Simulation summary

At the PBEsol level, IrIn<sub>2</sub> (space group C2/m, no. 12) (under biaxial strain of +4.5% in the (001) plane, other dimensions fixed) shows a calculated band gap of 0.0 eV. According to HSE06, CaMg<sub>2</sub>MoN<sub>4</sub> (space group Pmn2<sub>1</sub>, no. 31) has a calculated band gap of 4.1 eV. According to r²SCAN, LiAgSn<sub>2</sub>F<sub>10</sub>·2H<sub>2</sub>O (space group P1, no. 1) has a calculated band gap of 2.5 eV. According to HSE06, MgCrTi(PO<sub>4</sub>)<sub>3</sub> (space group R3c, no. 161) has a calculated band gap of 3.8 eV. At the r²SCAN level, Ba<sub>2</sub>Ag<sub>4</sub>GaSn<sub>3</sub> (space group P-4m2, no. 115) shows a calculated band gap of 0.0 eV. According to HSE06, K<sub>3</sub>Mn<sub>2</sub>I<sub>2</sub>Cl<sub>5</sub> (space group I4/mmm, no. 139) has a calculated band gap of 4.8 eV. When CdSe0.8Te0.2 (alloy, P63mc) is measured, the band gap is 1.56 eV (film, optical absorption). At the HISS level, Cd<sub>5</sub>Se<sub>4</sub>Te (space group R-3m, no. 166) shows a calculated band gap of 0.0 eV. At the HSE06 level, FeV(PO<sub>4</sub>)<sub>2</sub>F<sub>2</sub> (space group P-1, no. 2) shows a calculated band gap of 2.4 eV.